Calculated properties

At the r2SCAN+rVV10 level, amorphous Al68Y32 oxide (remark: a learned potential made the glass; this method failed its lab check; its conductivities tend to be low) shows an AF thermal conductivity at 600 K of 1.28 W/m-K. At the r2SCAN shifted to the HSE06 gap level, monoclinic UK$_2$B$_2$O$_7$ in C2/c shows a refractive index extrapolated to infinite wavelength of 1.70, a high-frequency dielectric constant of 2.88, a 589 nm refractive index of 1.72, a zero-frequency electronic birefringence Δn(0) of 0.071, an optical birefringence at 589 nm of 0.070 and an Abbe coefficient of 37. At the r2SCAN+U level, triclinic Mn$_3$OF$_5$ in P$\bar{1}$ shows a Curie temperature of 93 K, a magnetic transition temperature (MFA) of 277 K, a Θ$_{CW}$ of 113 K, a magnon band width of 61 meV, a spin wave stiffness D of 86 meV Å² and an A$_{exch}$ of 1.2 pJ/m. At the r²SCAN level, monoclinic UAg$_2$Tl$_2$S$_4$ in C2/m shows an electron effective mass along b of 2.7 m₀, an electron mass 20° off the [101] direction of 2.8 m₀ and an electron mass 7° off the [10$\bar{1}$] direction of 3.7 m₀. At the r2SCAN+D3(BJ) level, cubic MgBa$_2$H$_6$ in Fm$\bar{3}$m shows a volume of 14 Å³/atom. According to r²SCAN, monoclinic SnTi$_3$O$_8$ in P2 has a Raman shift of the strongest line of 424 1/cm, an area % of the strongest Raman peak of 12, an absolute Raman scattering efficiency of the strongest line of 330 ×10⁻⁹ per cm per sr, a sum of the scattering efficiencies of all Raman lines of 2700 ×10⁻⁹ per cm per sr and an average electronic dielectric constant of 5.88. At the a hydrogen-like model (on r2SCAN's band mass) level, a boron dopant on a zinc site in ordered ZnSn0.5Ge0.5N2 in No. 31 (remark: a hydrogen-like estimate) shows a donor ionisation energy E$_C$ − E$_D$ calculated with HSE06 of 0.02 eV and a HSE06 energy separation between the deepest defect level and the nearest band edge of 0.02 eV. At the r²SCAN level, tetragonal Ru$_2$MgY$_3$ in P4/mmm shows a formation energy of -0.3 eV atom⁻¹. At the r²SCAN level, monoclinic NbTa$_3$C in C2/m shows a formation energy of -0.3 eV atom⁻¹. At the r²SCAN level, wurtzite AlN in P6$_3$mc shows a formation energy of -1.6 eV atom⁻¹. As measured, AlN (P63mc) has a formation enthalpy of -318 kJ/mol (298 K, Kubaschewski thermochemical tables). At the r2SCAN+U and HSE06 level, NiAlW2O8 in P1 shows a largest thickness-shear coupling k² of 6.0 %, a largest thin-film piezoelectric coefficient e$_{31}$,f of 1.17 C/m2 and a (e$_{31}$,f²/ε)_max of 9.9 GPa. At the r²SCAN level, rhombohedral Al$_3$FeYb$_2$ in R$\bar{3}$m shows an average net Bader charge per Yb atom of 1.20 e, an average net Bader charge per Fe atom of -1.06 e and an average net Bader charge per Al atom of -0.44 e. According to r2SCAN+rVV10, Pt2SeO5 in P-1 has a net spin moment of 0.0 Bohr magnetons per atom. According to r²SCAN, SrCu2SiS4 in I-42m has a m$_e$* in the ab plane of 0.48 m₀ and a m$_e$*[001] of 0.49 m₀. According to r2SCAN+U, BaCaCo<sub>2</sub>Fe<sub>2</sub>O<sub>7</sub> in P1, #1 has an energy above hull (E$_{hull}$) of 15 meV atom⁻¹ and a density ρ of 4.77 g/cm3. At the HSE level, hexagonal HfAg$_2$Si$_3$O$_9$ in P6$_3$/m shows a formation energy of -2.5 eV atom⁻¹. According to r2SCAN+rVV10, tetragonal AlInAs$_2$(001) [zincblende (100)] covered by tetragonal ZnSnP$_2$(100), fit 3 (remark: not checked against measurements) has a valence-band offset (ZnSnP$_2$ minus AlInAs$_2$) of 0.03 eV and a conduction-band offset (ZnSnP$_2$ minus AlInAs$_2$) of 0.18 eV. At the HSE level, S incorporated on the N sublattice (SN) in triclinic TiMg$_4$N$_4$ in P$\bar{1}$ (Wyckoff 2i, at 0.34 0.32 0.53 in direct coordinates) (remark: further charges may be stable) shows a transition level ε(0/+) measured from the VBM of 2.74 eV and a transition level ε(0/+) measured down from the CBM of 0.04 eV. At the r²SCAN level, cubic AlRuFeHf in F$\bar{4}$3m shows a largest sphere-integrated spin magnetic moment of 1.83 Bohr magnetons. According to HISS, a hexagonal Zn$_4$Sc$_3$Si$_2$(10$\bar{1}$0) slab in P$\bar{6}$2m (film 11.1 angstroms in thickness) (remark: doubtful: it includes the strain energy of another functional's geometry) has a specific surface energy of 1.6 J/m2. At the r2SCAN+rVV10 level, a neutral Y vacancy (VY) in PbFCl-type YOCl (24-site supercell, all Δμ = 0 relative to the elemental phases) (remark: doubtful: it includes the strain energy of another functional's geometry) shows a ΔE$_f$ of 14.3 eV. According to r²SCAN, tetragonal Fe$_{14}$La$_2$B in P4$_2$/mnm has a calculated band gap of 0.0 eV. At the r²SCAN level, tetragonal MoSiSb in I4mm shows a formation energy of 0.1 eV atom⁻¹. According to r2SCAN+rVV10, the (112) surface of ThGeS4 in I41/a has a specific surface energy of 0.5 J/m2. According to r²SCAN, tetragonal HfCu$_2$Bi$_2$O$_4$S$_2$ in I4/mmm has an E(VB) − E(VB−1) of 0.47 eV. According to r²SCAN, orthorhombic KLaSiC$_4$N$_8$ in P2$_1$2$_1$2 has a bulk modulus of 45 GPa. At the r²SCAN level, orthorhombic GaCaAs in Cmcm shows an abs. cross section per particle volume (small sphere in water, 400–700 nm) of 5.8 μm²/μm³ and an abs. cross section per particle volume (small sphere in water, 700–1350 nm) of 1.5 μm²/μm³. According to r²SCAN, hexagonal CsNb$_{16}$V$_9$Cr$_{12}$Si$_6$Bi$_2$ in P$\bar{6}$m2 has a volume of 16 Å³/atom. According to r2SCAN+rVV10, orthorhombic SnMgBaS$_4$ in Fdd2 has a calculated direct band gap of 3.06 eV and a calculated energy gap including spin-orbit interaction of 3.04 eV. At the r2SCAN+rVV10 with HSE06 band edges level, a Se vacancy (VSe) in trigonal MoSeS in P$\bar{3}$m1 (at the chemical potential limit most favorable to the defect) shows a defect formation energy with E$_F$ halfway between the VBM and CBM of 1.62 eV. At the r2SCAN with HSE06 band edges level, Mg on La's site in LaV3O9 in P21/m (remark: further charges may be stable) shows a transition level ε(-/+) measured from the VBM of 1.36 eV and a transition level ε(-/+) measured down from the CBM of 2.84 eV. At the r²SCAN level, Fe3Ni in P4/mmm shows a highest magnetic moment on any atom of 2.90 Bohr magnetons, a saturation magnetisation μ_0M_s of 2.27 T, an absolute value of the spin polarization at E$_F$ of 57 % and an energy gain of the FM state over the most stable alternative spin configuration of 69 meV per magnetic atom.